When a vacant silver site in BaAgAs (space group P63/mmc) (Δμ at the growth limit of lowest defect ΔH_f) is calculated with r2SCAN+rVV10 with HSE06 band edges, the formation energy with Fermi level at valence band top (charge 0) is 0.12 eV and the formation energy with Fermi level at valence band top (charge -1) is 0.13 eV. We ran HSE06 on NdPdBi (space group F-43m) and found that its undoped conductivity over relaxation time (300 K) is 0.0067 ×10¹⁸ per Ω m s, its undoped conductivity over relaxation time (600 K) is 0.47 ×10¹⁸ per Ω m s and its undoped conductivity over relaxation time (900 K) is 2.4 ×10¹⁸ per Ω m s. We ran r2SCAN on Rh4Sn3Te (space group Pm) and found that its elastic constant (C46) is -0.1 GPa. When MnFeCo14 (space group Cmmm) is calculated with r2SCAN, the net moment is 2.07 μB/atom. When a gold-on-platinum substitution in PtCuAl6 (space group Pmmm) (16.7% Au-doped) is calculated with r2SCAN (remark: doubtful: the k-mesh, or the interpolation on it, may be too coarse), the lattice constant a is 2.795 Å and the lattice constant b is 5.604 Å. We ran PBEsol on InGa6As7 (space group R3m) (remark: without LO-TO splitting) and found that its top optical phonon is 273 cm-1. We ran r2SCAN on Ti10Sb7 (space group P-31m) and found that its states at the Fermi level is 0.70 per eV per atom. We ran HSE06 on Sr2UO5 (space group P21/c) and found that its calculated least direct gap is 4.11 eV, its calculated band gap with spin-orbit coupling is 3.73 eV and its calculated least direct gap with spin-orbit coupling is 3.73 eV. We ran r2SCAN on TaFe4Co (space group F-43m) and found that its field gradient Vzz (Ta) is 0.00 ×10²¹ V/m², its field gradient Vzz (Fe) is -5.85 ×10²¹ V/m², its field gradient's asymmetry (Fe) is 0.00 and its field gradient Vzz (Co) is 0.00 ×10²¹ V/m². We ran SevenNet-0 (machine-learned potential) on MgInBr2Cl (space group P4/mmm) (under uniaxial strain of +1% in the [110] direction) (remark: without LO-TO splitting) and found that its top optical phonon is 276 cm-1. We ran r2SCAN+U on Ba2Mg2MnF10 (space group C2/m) and found that its elastic constant (C11) is 132 GPa, its elastic constant (C12) is 47.5 GPa, its elastic constant (C13) is 55.8 GPa, its elastic constant (C22) is 120 GPa, its elastic constant (C23) is 57.5 GPa and its elastic constant (C33) is 85.6 GPa. When ZrAsTe (space group P4/nmm) is calculated with r2SCAN+D4, the shear modulus is 27 GPa and the Young's modulus is 67 GPa. We ran r2SCAN on Y3RuIn3Sn2 (space group P-62m) and found that its field gradient Vzz (Y) is -2.89 ×10²¹ V/m², its field gradient's asymmetry (Y) is 0.91, its field gradient Vzz (Ru) is 4.58 ×10²¹ V/m², its field gradient's asymmetry (Ru) is 0.00, its quadrupole coupling size (Ru) is 51.0 MHz and its highest NQR line (Ru) is 15.3 MHz. We ran HSE06 + spin-orbit coupling on holes in Ba2ZnF6 (space group Cmce) (remark: The holes are so heavy that they may hop rather than move in bands, which the calculation assumes) and found that its Seebeck coefficient at 900 K (doping 1e+18 per cm³) is 843 μV/K, its Seebeck coefficient at 900 K (doping 1e+19 per cm³) is 645 μV/K, its Seebeck coefficient at 900 K (doping 1e+20 per cm³) is 446 μV/K and its Seebeck coefficient at 900 K (doping 1e+21 per cm³) is 245 μV/K. When La2CuGe6 (space group Amm2) is calculated with r2SCAN, the energy of formation is -0.49 eV/atom. We ran PBEsol+DMFT on La4Ni8AgHgSb6 (space group I-42m) and found that its largest lasting moment of a d shell in the paramagnet is 0.061 μB, its largest instantaneous moment of a d shell is 0.958 μB and its mass enhancement of the quasiparticles is 1.218. When electrons in ZnInGaO4 (space group Cmcm) is calculated with HSE06 + spin-orbit coupling, the Seebeck coefficient at 300 K (doping 1e+18 per cm³) is -312 μV/K, the Seebeck coefficient at 300 K (doping 1e+19 per cm³) is -135 μV/K and the Seebeck coefficient at 300 K (doping 1e+20 per cm³) is -35 μV/K. We ran r2SCAN+rVV10 on C20H12Cd3N14S6 (space group P-1) and found that its elastic constant (C24) is 5.8 GPa, its elastic constant (C25) is 1.4 GPa, its elastic constant (C26) is -4.1 GPa, its elastic constant (C34) is -0.1 GPa, its elastic constant (C35) is 7.7 GPa and its elastic constant (C36) is -1.3 GPa. We ran r2SCAN+rVV10 with HSE06 band edges on Ru(10-10) [P63/mmc]/MgSiAs2(110) [I-42d] (remark: this method failed a lab check: a barrier's change between two metals on one substrate) and found that its electron barrier is 0.793 eV and its hole barrier is 0.963 eV. When a-Zn0.53Al0.24In0.23O1.235 is calculated with r2SCAN+rVV10 (remark: a learned potential made the glass), the Cahill-Pohl minimum thermal conductivity at 300 K is 0.99 W/(m K), the Cahill-Pohl minimum thermal conductivity at high temperature is 1.1 W/(m K), the longitudinal speed of sound is 5.32 km/s and the transverse speed of sound is 2.71 km/s. When γ-Li3VO4 is calculated with r2SCAN + spin-orbit coupling, the r2SCAN gap with the coupling is 4.34 eV. In the lab, Li3VO4 (Pmn21) shows an optical gap of 3.87 eV (single crystal, UV-visible transmission edge). We ran OFR2 on Pd substituting for Nb in CrB-type NbB (space group Cmcm) (1 in 14) (remark: doubtful: it includes the strain energy of another functional's geometry) and found that its substitution energy is 2.54 eV. When Sr4AuCu3 (space group Pmm2) (in the unit cell of Ca4AuCu3) is calculated with PBEsol, the density of states within about 0.2 eV of the Fermi level is 0.546 states/eV per atom. When Hf(0001) [P63/mmc] on top of Si3Ge(112) [P-4m2] [diamond structure (110)] is calculated with r2SCAN+rVV10, the shortest distance across is 2.56 Å and the interface dipole is -0.06 eV. We ran r2SCAN on Zn in place of Ge or Si at the interface of Si0.5Ge0.5 on Si(111) (1.95×10¹⁴ per cm²) (remark: the alloy is an ordered stand-in) and found that its energy relative to the main interface site (in place of Ge, in the second atomic layer of Si0.5Ge0.5) is 0.06 eV, its energy relative to the main interface site (in place of Si, in the second atomic layer of Si0.5Ge0.5) is 0.00 eV, its energy relative to the main interface site (in place of Ge, in the interior of Si0.5Ge0.5) is 0.01 eV and its energy relative to the main interface site (in place of Si, in the interior of Si0.5Ge0.5) is -0.05 eV. We ran r2SCAN+D3(BJ) on Sn4S4Se3Te (space group P3m1) and found that its energy of formation is -0.44 eV/atom. We ran PET-OMAD-S (machine-learned potential) on beta1-Cu3Al (under uniaxial strain of +2% in the [001] direction) and found that its lowest optical phonon at the zone centre (negative if imaginary) is 150.9 cm⁻¹. When Nb5Ag (space group P4/mmm) is calculated with PET-OMat-S (machine-learned potential), the energy of formation is 0.12 eV/atom. When ScFeIn2 (space group Cmcm) is calculated with r2SCAN, the electrons per atom (filled shells, In 5p) is 2.5 and the band centre from the Fermi level (filled shells, In 5p) is -3.02 eV. When BiSe2 (space group C2/m) is calculated with r2SCAN+rVV10 with HSE06 band edges, the n type limit below conduction band is -0.01 eV. When a sheet of Co2AsTe2 (space group P63/mmc) (2 layers) is calculated with rVV10 (remark: doubtful), the cleavage energy is 0.60 J/m2. When OsPS (space group P21/c) is calculated with r2SCAN, the volume is 15.2 Å³/atom.